{"formula": "C12H9Cl2NO4", "sg": "P-1, No. 2", "xc": "r²SCAN+rVV10", "2p-projected electron count per N site in the occupied bands": 3.2, "band center ε_2p − E_VBM of occupied N states [eV]": -6.95, "3p-projected electron count per Cl site in the occupied bands": 5.1, "band center ε_3p − E_VBM of occupied Cl states [eV]": -3.61}
{"formula": "B7 N4 P3", "sg": "Cm, No. 8", "case": "freestanding sheet, 2 ML", "xc": "r²SCAN+D3(BJ)", "energy of cleavage [J m-2]": 0.38}
{"formula": "Ba2 N2 Zn1", "sg": "I4/mmm, No. 139", "case": "n-type carriers", "xc": "r²SCAN + spin-orbit coupling", "remark": "The undoped crystal's own electrons and holes change the coefficient by 10 μV/K or more up to 10¹⁸ per cm³ at 600 K and up to 10¹⁹ at 900 K, and the second set's often at heavier doping and lower temperature too. Those values hang on the gap, and on giving electrons and holes the same relaxation time. r2SCAN usually makes a gap too narrow. HSE06 gives these bands a gap of 1.21 eV", "Seebeck coefficient S at T = 900 K and doping concentration 1e+18 cm⁻³ [μV K⁻¹]": -181, "Seebeck coefficient S at T = 900 K and doping concentration 1e+19 cm⁻³ [μV K⁻¹]": -386, "Seebeck coefficient S at T = 900 K and doping concentration 1e+20 cm⁻³ [μV K⁻¹]": -276, "Seebeck coefficient S at T = 900 K and doping concentration 1e+21 cm⁻³ [μV K⁻¹]": -102}
{"formula": "Ca1 Ga2 Mg2 Zn2", "sg": "R-3m, No. 166", "xc": "DFT (r2SCAN)", "reflectance at 450 nm [%]": 61, "reflectance at 550 nm [%]": 59, "reflectance at 633 nm [%]": 59, "reflectance at 650 nm [%]": 59}
{"formula": "Ag2MgSnS4", "sg": "I-4", "case": "interstitial H, in the growth that favours it most", "xc": "r²SCAN with HSE06 band edges", "remark": "further charges may be stable", "defect formation energy with E_F halfway between the VBM and CBM [eV]": 1.16}
{"formula": "Na1 Pd1 Rb1 Sb2", "sg": "Cmcm, No. 63", "xc": "r²SCAN+rVV10", "electric field gradient (EFG) V_zz at rubidium nuclei [×10²¹ V/m²]": 4.02, "EFG asymmetry parameter η at the Rb site": 0.70, "abs(C_Q) for Rb [MHz]": 13.0, "position of the highest-frequency peak in the rubidium NQR spectrum [MHz]": 7.00, "electric field gradient (EFG) V_zz at sodium nuclei [×10²¹ V/m²]": 0.58, "EFG asymmetry parameter η at the Na site": 0.38}
{"formula": "O9 P2 Sr2 Ti1", "sg": "Cc, No. 9", "case": "Al-on-Ti substitution", "xc": "r²SCAN with HSE06 band edges", "remark": "further charges may be stable", "no. of unpaired e⁻ (charge 0)": 1, "no. of unpaired e⁻ (charge -1)": 0.00}
{"formula": "KNiPO4", "sg": "Pna21", "xc": "r²SCAN+U", "energy above hull (E_hull) [meV atom⁻¹]": 28, "density [g/cc]": 3.26}
{"formula": "P-4m2 InGaAs2(001) [zincblende (100)] on a Fm-3m MgSe(100) substrate", "xc": "r²SCAN+rVV10", "interfacial work of separation [J m-2]": 0.38, "shortest nearest-neighbour distance across the interface [Å]": 2.54, "interfacial dipole energy [eV]": 0.77}
{"formula": "Be1 Mg1 S2", "sg": "I-42d, No. 122", "case": "temperature: 300", "xc": "Boltzmann equation in PET-MAD, on a structure that the potential relaxed and DFT didn't", "average lattice thermal conductivity at 300 K from the Boltzmann transport equation with a machine-learned potential [W/m-K]": 24.58, "κ_L along the highest-κ_L direction (BTE, MLIP, 300 K) [W/m-K]": 25.98, "lowest principal lattice thermal conductivity (LTC) at 300 K from a phonon BTE calculation with a machine learning potential (MLP) [W/m-K]": 21.80, "lattice thermal conductivity anisotropy ratio κ_max/κ_min at 300 K (BTE, machine-learned potential)": 1.19, "Tr(κ_L)/3 of the isotope-pure crystal at 300 K from the phonon Boltzmann equation with an ML interatomic potential [W/m-K]": 25.58, "average phonon broadening relative to mode frequency at 300 K from the BTE with a machine-learning force field [%]": 0.54}
{"formula": "Al1 As3 Ga2", "sg": "P31m, No. 157", "case": "(10-10) face, 18.0 Å thick film", "xc": "PET-MAD-S 1.6 (machine-learned potential)", "surface energy σ [J m-2]": 0.69}
{"formula": "VCr2Si", "sg": "P42/mmc", "xc": "DFT (r2SCAN)", "mean ε2 over 800–2500 nm (interband only, no Drude term)": 45}
{"formula": "Be1 Bi2 Cs2 K2", "sg": "R-3m, No. 166", "xc": "RS-DDH", "calculated minimum vertical band gap [eV]": 1.364}
{"formula": "Hg2P3Cl", "sg": "C2/c", "case": "Cl vacancy", "xc": "hybrid DFT (HSE06)", "E(+/-) - E_VBM [eV]": 1.26, "E_CBM - E(+/-) [eV]": 0.49}
{"formula": "anti-Ruddlesden–Popper Ba4As2O", "sg": "I4/mmm", "case": "electrons", "xc": "r²SCAN + spin-orbit coupling", "remark": "The undoped crystal's own electrons and holes change the coefficient by 10 μV/K or more up to 10¹⁸ per cm³ at 900 K, and the second set's often at heavier doping and lower temperature too. Those values hang on the gap, and on giving electrons and holes the same relaxation time. r2SCAN usually makes a gap too narrow. HSE06 gives these bands a gap of 1.13 eV", "maximum PF/τ at 300 K [×10¹⁰ W/(m K² s)]": 2.6, "maximum PF/τ at 600 K [×10¹⁰ W/(m K² s)]": 6.7}
{"formula": "Mg3 Pb5 S8", "sg": "Amm2, No. 38", "case": "Be-on-Mg substitution (site 1 of 2), 1 out of 6", "xc": "DFT (LDA)", "remark": "doubtful: it includes the strain energy of another functional's geometry", "substitution energy E_sub [eV]": 1.95}
{"formula": "M-fergusonite erbium niobate", "case": "hole transport", "xc": "r²SCAN + spin-orbit coupling", "Seebeck coefficient S at T = 600 K and doping concentration 1e+18 cm⁻³ [μV K⁻¹]": 745, "Seebeck coefficient S at T = 600 K and doping concentration 1e+19 cm⁻³ [μV K⁻¹]": 547, "Seebeck coefficient S at T = 600 K and doping concentration 1e+20 cm⁻³ [μV K⁻¹]": 351, "Seebeck coefficient S at T = 600 K and doping concentration 1e+21 cm⁻³ [μV K⁻¹]": 175}
{"formula": "F8 Hg2 Zn1", "sg": "P-1, No. 2", "xc": "r²SCAN+rVV10", "m_h* (11° from b) [m_0]": 2.2, "hole effective mass at 15 degrees from the direction perpendicular to the ab plane [m_0]": 6.7, "hole mass 3° off the bc-plane normal [m_0]": 48}
{"formula": "Cu1 F1 Se1 Sr1", "sg": "P4/nmm, No. 129", "case": "interstitial H, at the allowed chemical potentials that minimize its formation energy", "xc": "r²SCAN with HSE06 band edges", "ΔE_f(q = +1) with the Fermi energy at the VBM [eV]": 1.39, "ΔE_f(q = 0) with the Fermi energy at the VBM [eV]": 2.23, "ΔE_f(q = -1) with the Fermi energy at the VBM [eV]": 3.70}
{"formula": "As1 Ni1 Sc1", "sg": "F-43m, No. 216", "case": "at the lattice parameters of ScPdAs", "xc": "SCAN", "calculated minimum vertical band gap [eV]": 0.680}
{"formula": "Pt2 Sr1 Ti2", "sg": "I4/mmm, No. 139", "xc": "DFT (PBEsol)", "electronic density of states near the Fermi level (within about 0.2 eV) [states/eV per atom]": 0.646, "Voigt–Reuss–Hill shear modulus [GPa]": 44.90, "aggregate Young's modulus Y (VRH) [GPa]": 119.1, "C11 [GPa]": 189.7, "C12 [GPa]": 78.16, "C13 [GPa]": 85.56}
{"formula": "O6 Pt2 Ra1", "sg": "P-31m, No. 162", "xc": "hybrid DFT (HSE06)", "calculated bandgap energy [eV]": 0.00}
{"formula": "Ca1 Li1 Sn1", "sg": "P-6m2, No. 187", "xc": "PBEsol + spin-orbit coupling", "plasma frequency ω_p [eV]": 2.4, "root-mean-square Fermi velocity [×10⁶ m/s]": 0.39, "Fermi-level density of states g(E_F) summed over spin [per eV per atom]": 0.34, "electron–phonon coupling constant λ": 0.27, "λ_tr": 0.30, "phonon energy ħω where cumulative λ_tr(ω) reaches λ_tr/2 [meV]": 12}
{"formula": "melt-quenched amorphous Al17.5P10.7B7.5O64.3", "xc": "r²SCAN+rVV10", "remark": "a learned potential made the glass", "density [g/cc]": 2.522, "E [GPa]": 69.252, "avg. CN of cations": 3.968, "average nearest-neighbor bond length [Å]": 1.638, "formation energy [eV/atom]": -2.800}
{"formula": "Be1 Hg1 Se2", "sg": "Pna21, No. 33", "xc": "DFT (r2SCAN)", "hole polaron binding energy (Fröhlich model) [meV]": 26, "electron Fröhlich polaron binding energy [meV]": 13}
{"formula": "Ir5 Sc4 Zr1", "sg": "P4/mmm, No. 123", "xc": "DFT (r2SCAN)", "bulk modulus B [GPa]": 179}
{"formula": "Mg1 O4 Zn3", "sg": "Cm, No. 8", "experiment": "Mg1 O4 Zn3 (alloy, P63mc): band gap = 3.83 eV (film, optical absorption)", "xc": "DD-RSH-CAM with spin-orbit coupling", "calculated bandgap energy [eV]": 4.76}
{"formula": "Ge1 Sc2 Zn16", "sg": "R3m, No. 160", "xc": "DFT (r2SCAN)", "imaginary dielectric function ε_2 (interband only) at 0.5 eV": 84, "imaginary dielectric function ε_2 (interband only) at 0.75 eV": 61, "imaginary dielectric function ε_2 (interband only) at 1 eV": 49, "imaginary dielectric function ε_2 (interband only) at 1.25 eV": 36, "imaginary dielectric function ε_2 (interband only) at 1.5 eV": 32, "imaginary dielectric function ε_2 (interband only) at 2 eV": 30}
{"formula": "lead sesquioxide", "sg": "Cmcm, No. 63", "experiment": "Pb2O3 (P21/c): formation enthalpy = -491.7 kJ/mol (298 K); Pb2O3 (monoclinic, P21/c): density = 10.05 g/cm³", "xc": "r²SCAN+rVV10", "energy above hull (E_hull) [meV atom⁻¹]": 16, "cohesive energy (E_coh) [eV/atom]": 4.09, "density [g/cc]": 10.21, "SOC-corrected formation energy [eV/atom]": -1.028}
{"formula": "tin telluride", "sg": "Pnma, No. 62", "case": "Sb-on-Te substitution", "xc": "r²SCAN+rVV10 with HSE06 band edges", "E(0/-) - E_VBM [eV]": 0.00, "E_CBM - E(0/-) [eV]": 0.46}
{"formula": "CoRu11O48", "sg": "P1", "xc": "r²SCAN+rVV10", "remark": "the magnetic order is undecided", "maximum local moment m_max [μB]": 0.68, "magnetisation μ_0M [T]": 0.04, "energy of the lowest non-ferromagnetic order relative to the ferromagnetic state [meV per magnetic atom]": 0.0}
{"formula": "LiTl2NbS4", "sg": "Fddd", "xc": "r²SCAN+rVV10 shifted to the HSE06 gap", "n_a(589 nm)": 2.63, "refractive index along the b axis at 589 nm": 2.65, "c-axis refractive index at 589 nm": 2.77}